First-principles data

| Crystal | Space group | Case | experiment | Method | Remark | Result |
|---|---|---|---|---|---|---|
| Sr2Au4In3 | Cmce, orthorhombic | - | - | DFT (r2SCAN) | - | ε″ (interband, 0.5 eV) 131; ε″ (interband, 0.75 eV) 86; ε″ (interband, 1 eV) 49; ε″ (interband, 1.25 eV) 39; ε″ (interband, 1.5 eV) 29; ε″ (interband, 2 eV) 15 |
| Pd3NiAu2 | P4/mmm, tetragonal | - | - | MS0 | - | magnetization M 0.28 μ_B/atom |
| TiCu2 | Cmcm | at 600 K | - | DFT (r2SCAN) | metallic, and in good metals electrons carry most of the heat; the lattice part leaves out scattering by electrons, so may be too high | κ_lat 4.0 W/m-K; monoisotopic lattice thermal conductivity 4.0 W/m-K; lattice thermal conductivity κ_L for 100 nm grains 3.5 W/m-K; lattice thermal diffusivity (D_lat) 1.3 mm²/s; isochoric heat capacity Cv 3.10 MJ/(m³ K); specific-heat-weighted anharmonic phonon linewidth in percent of frequency 2.4 |
| Lu(SeO3)F | P21/c, monoclinic | - | - | hybrid DFT (HSE06) | - | theoretical E_gap 5.86 eV |
| TiSnPtSe6 | P3m1, trigonal | - | - | r2SCAN+D3(BJ) | - | density of electronic states g(E) within roughly 0.2 eV on either side of the Fermi level 0.137 states/eV per atom |
| YRh2As2(1 0 0) slab | P4/nmm, tetragonal | 4.2 Å film | - | MS1 | - | density of electronic states g(E) within roughly 0.2 eV on either side of the Fermi level 0.741 states/eV per atom |
| BiInSe3 | Cmc21 | Se vacancy, site 4a at 0 0.08 0.34, in the growth that favours it most | - | r2SCAN+rVV10 with HSE06 band edges | further charges may be stable | formation energy (charge +2, Fermi level at VBM) -0.46 eV; formation energy (charge 0, Fermi level at VBM) 1.47 eV |
| manganese(III) arsenate | P21/c, monoclinic | - | - | r2SCAN+U | - | electron effective mass 1.20 mₑ |
| LiErGe | P-62m, hexagonal | - | - | DFT (r2SCAN) | - | ε″ (interband, 0.5 eV) 13; ε″ (interband, 0.75 eV) 7.8; ε″ (interband, 1 eV) 9.4; ε″ (interband, 1.25 eV) 13; ε″ (interband, 1.5 eV) 16; ε″ (interband, 2 eV) 22 |
| I4/mmm MoSi2(110) on P-6m2 InSe(0001) | - | - | - | r2SCAN+rVV10 | this method failed a lab check: work of separation | work of interfacial separation 0.60 J/m^2 |
| ordered CdTe0.75S0.25 | Pmn21, orthorhombic | fluorine substitutional on sulfur | - | hybrid DFT (HSE06) | - | charge-state transition level (+1/-1) referenced to the VBM 1.42 eV; charge-state transition level (+1/-1) under the CBM 0.22 eV |
| C11H14N2O3Pt | P-1 | - | - | r2SCAN+rVV10 | - | theoretical E_gap 1.58 eV |
| V3C2Si | P63/mmc, hexagonal | arsenic substitutional on silicon, 1 in 8 | - | DFT (r2SCAN) | - | substitutional energy 0.37 eV |
| BiScSbO6 | P-31c, trigonal | - | - | DFT (r2SCAN) | - | ε″ (interband, 3 eV) 1.5; ε″ (interband, 5 eV) 2.0 |
| LaGaAsBi | C2221, orthorhombic | at 1 GPa | - | DFT-PBEsol | - | V/N 25.4 Å3/atom |
| CaIr2SiPb | I4mm, tetragonal | - | - | N12 | - | min. optical phonon freq. at Γ (imag. as negative) 91.36 cm⁻¹ |
| B2 cobalt aluminide | - | +3% biaxial strain in the (111) plane, other dimensions held | - | DFT (r2SCAN) | - | density of electronic states g(E) within roughly 0.2 eV on either side of the Fermi level 0.465 states/eV per atom; mean Fermi velocity ⟨v_F⟩ 2.853 10⁵ m/s; energy difference ΔE with respect to the unstrained lattice 29.43 meV/atom; average in-plane normal stress (+ tensile, − compressive) 13.00 GPa |
| C6H6BFO2 | P21/c, monoclinic | - | - | r2SCAN+rVV10 shifted to the HSE06 gap | - | principal index of refraction at λ = 589 nm with vibration direction 46° from c 1.62; index of refraction along b at a wavelength of 589 nm 1.77; real part of the refractive index at 589 nm with the electric field 44° off the a axis 1.92 |
| Y2Ni15Ru2 | R-3m, rhombohedral | - | - | DFT (r2SCAN) | - | plasma energy ħω_p 2.82 eV; rms Fermi velocity ⟨v_F²⟩^(1/2) 2.00 ×10⁵ m/s; resistivity–mean free path product (ρλ) 15.6 ×10⁻¹⁶ Ω m²; plasma frequency along the direction where it is lowest 2.66 eV; ω_p,max 3.12 eV; ρ × λ (best axis) 13.7 ×10⁻¹⁶ Ω m² |
| Ti6Sn2S | P-62m, hexagonal | - | - | DFT (r2SCAN) | - | volume-normalised absorption cross-section of a small spherical particle in water over 400–700 nm 14 μm²/μm³; volume-normalised absorption cross-section of a small spherical particle in water over 700–1350 nm 4.4 μm²/μm³ |
| MgHfN2(1 0 0) slab | I41/amd, tetragonal | - | - | DFT (r2SCAN) | - | surface ionisation energy 4.14 eV |
| titanite-type CaSi2O5 | - | - | bulk modulus = 178.2 GPa (titanite structure, A2/a, isothermal, high-pressure phase, K' fixed at 4, high-pressure X-ray diffraction) | AM05 | - | compression modulus 166 GPa |
| YBrClI | P-1 | +1% uniaxial strain along [010], other dimensions held | - | DFT (LDA) | - | electron effective mass 1.29 mₑ |
| BaSrTiSe4(0 0 1) slab | P21/m, monoclinic | outermost layer Ba, subsurface Se | - | r2SCAN+rVV10 | - | direction-averaged surface stress (tensile positive) 0.2 N/m |
| SrAg2O4 | I41/a | electrons | - | r2SCAN + SOC | The undoped crystal's own electrons and holes change the coefficient by 10 μV/K or more up to 10¹⁸ per cm³ at 900 K, and the second set's often at heavier doping and lower temperature too. Those values hang on the gap, and on giving electrons and holes the same relaxation time. r2SCAN usually makes a gap too narrow. HSE06 gives these bands a gap of 2.47 eV | Seebeck coefficient at 900 K and a carrier concentration of 1e+18 cm⁻³ -627 μV/K; Seebeck coefficient at 900 K and a carrier concentration of 1e+19 cm⁻³ -562 μV/K; Seebeck coefficient at 900 K and a carrier concentration of 1e+20 cm⁻³ -366 μV/K; Seebeck coefficient at 900 K and a carrier concentration of 1e+21 cm⁻³ -170 μV/K |
| BiGaZrO5 | C2/c | - | - | DFT (r2SCAN) | - | occupation n_6s per Bi atom 1.8; mean energy of the filled bismuth 6s states measured from the valence band edge -8.42 eV; occupation n_6p per Bi atom 1.2; mean energy of the filled bismuth 6p states measured from the valence band edge -3.54 eV; occupation n_4s per Ga atom 0.5; mean energy of the filled gallium 4s states measured from the valence band edge -5.51 eV |
| orthorhombic thulium orthoferrite | - | - | a = 5.576, b = 7.584, c = 5.251 Å (diffraction, on the paper's own axes) | PBE0 | - | lattice parameter along the a axis 5.542 Å; lattice constant b 7.564 Å; c 5.205 Å |
| Ce6CdSi2S14 | P3, trigonal | - | - | DFT (r2SCAN) | - | electron eff. mass (ab plane) 39 mₑ; effective mass of electrons along the crystallographic c axis 18 mₑ |
| V3AlC2 | P63/mmc, hexagonal | - | - | DFT (r2SCAN) | - | shear modulus 163 GPa; elastic modulus (E) 388 GPa; Poisson's ratio (μ) 0.19; crystallographic density D_x 5.19 g/cm³; modulus of hydrostatic compression 211 GPa; elastic anisotropy index Aᵁ 0.03 |
| Mn(CO3)(SO4) | P21/m, monoclinic | - | - | r2SCAN+U+rVV10 | - | magnetization M 0.00 μ_B/atom |
| orthorhombic-I hafnium oxide | - | - | HfO2 (monoclinic, P21/c): band gap = 5.8 eV | DFT (r2SCAN) | - | E_g (r2SCAN, no SOC) 4.83 eV |
| Mn2SnS4 | Fd-3m, cubic | - | - | DFT (r2SCAN) | - | density of states at the Fermi level with spin-orbit coupling 0.04 per eV per atom |